In4GaAsSb4 (R3m)
functional: DFT-PBEsol
remark: without LO-TO splitting
highest-frequency Γ mode without LO–TO splitting: 206 cm^-1

TlLi2As (Fm-3m, No. 225)
functional: MACE-MPA-0 (machine-learned potential)
remark: without LO-TO splitting
highest-frequency Γ mode without LO–TO splitting: 254 cm^-1

D022 Ga3Nb, +1.6% strain along the [001] axis, no transverse cell relaxation
functional: DFT-HSE06
remark: without LO-TO splitting
highest-frequency Γ mode without LO–TO splitting: 248 cm^-1

Sc4MnPd2Zn (R-3m)
functional: DFT-PBEsol
remark: without LO-TO splitting
highest-frequency Γ mode without LO–TO splitting: 255 cm^-1

Ga2AuCuS4 (I-4, No. 82)
functional: DFT-r2SCAN
remark: without LO-TO splitting
highest-frequency Γ mode without LO–TO splitting: 365 cm^-1

Ta5V (Cmmm), +0.75% biaxial strain in the (010) plane
functional: DFT-HSE06
remark: without LO-TO splitting
highest-frequency Γ mode without LO–TO splitting: 231 cm^-1

Li2GeSe2Te (Imm2, No. 44), (001) biaxial strain, ε = +3%
functional: DFT-r2SCAN
remark: without LO-TO splitting
highest-frequency Γ mode without LO–TO splitting: 349 cm^-1

RuAgF6 (P-31c, No. 163)
functional: DFT-r2SCAN
remark: without LO-TO splitting
highest-frequency Γ mode without LO–TO splitting: 678 cm^-1

CuHfSi (P6_3/mmc, No. 194)
functional: PET-OMat-S (machine-learned potential)
remark: without LO-TO splitting
highest-frequency Γ mode without LO–TO splitting: 397 cm^-1

fluorite-type Sn2Pt (Fm-3m, No. 225), (111) biaxial strain, ε = +2%
functional: optB88-vdW
remark: without LO-TO splitting
highest-frequency Γ mode without LO–TO splitting: 129 cm^-1

Cu2SrO4 (I4_1/a, No. 88)
functional: DFT-r2SCAN
remark: without LO-TO splitting
highest-frequency Γ mode without LO–TO splitting: 678 cm^-1

Mo3TiS6Te2 (P3m1, No. 156), (0001) biaxial strain, ε = +1.5%
functional: rVV10
remark: without LO-TO splitting
highest-frequency Γ mode without LO–TO splitting: 402 cm^-1

Sn3TaS4Se4 (P3m1, No. 156)
functional: rVV10
remark: without LO-TO splitting
highest-frequency Γ mode without LO–TO splitting: 343 cm^-1

GaAcF6 (R-3m, No. 166), under 12 GPa pressure
functional: PET-MAD-S 1.6+D3(BJ) (machine-learned potential)
remark: without LO-TO splitting
highest-frequency Γ mode without LO–TO splitting: 671 cm^-1

Al3BC (P6_3/mmc, No. 194)
functional: DFT-r2SCAN
remark: without LO-TO splitting
highest-frequency Γ mode without LO–TO splitting: 850 cm^-1

lutetium sulfide (R-3, No. 148)
functional: DFT-PBEsol
remark: without LO-TO splitting
highest-frequency Γ mode without LO–TO splitting: 343 cm^-1
measured: Lu2S3 (R-3c): highest zone-centre phonon 312 cm⁻¹ (doped, highest Raman peak)

InKO2 (P6_3/mmc, No. 194)
functional: DFT-PBEsol
remark: without LO-TO splitting
highest-frequency Γ mode without LO–TO splitting: 496 cm^-1

ZnC4H4SeS3 (P1)
functional: DFT-PBEsol
remark: without LO-TO splitting
highest-frequency Γ mode without LO–TO splitting: 2961 cm^-1

Ag2CuSr3As3 (R32, No. 155), under 4 GPa pressure
functional: DFT-r2SCAN
remark: without LO-TO splitting
highest-frequency Γ mode without LO–TO splitting: 240 cm^-1

ErGeS (P4/nmm, No. 129)
functional: MACE-MPA-0 (machine-learned potential)
remark: without LO-TO splitting
highest-frequency Γ mode without LO–TO splitting: 245 cm^-1

anti-CdI2-type tantalum hemicarbide
functional: DFT (LDA)
remark: without LO-TO splitting
highest-frequency Γ mode without LO–TO splitting: 685 cm^-1

LaBS3 (Pna2_1, No. 33)
functional: DFT-r2SCAN
remark: without LO-TO splitting
highest-frequency Γ mode without LO–TO splitting: 874 cm^-1

antiperovskite La3InN (Pm-3m)
functional: DFT-PBEsol
remark: without LO-TO splitting
highest-frequency Γ mode without LO–TO splitting: 313 cm^-1

tetragonal lanthanum oxyfluoride
functional: DFT-PBEsol
remark: without LO-TO splitting
highest-frequency Γ mode without LO–TO splitting: 487 cm^-1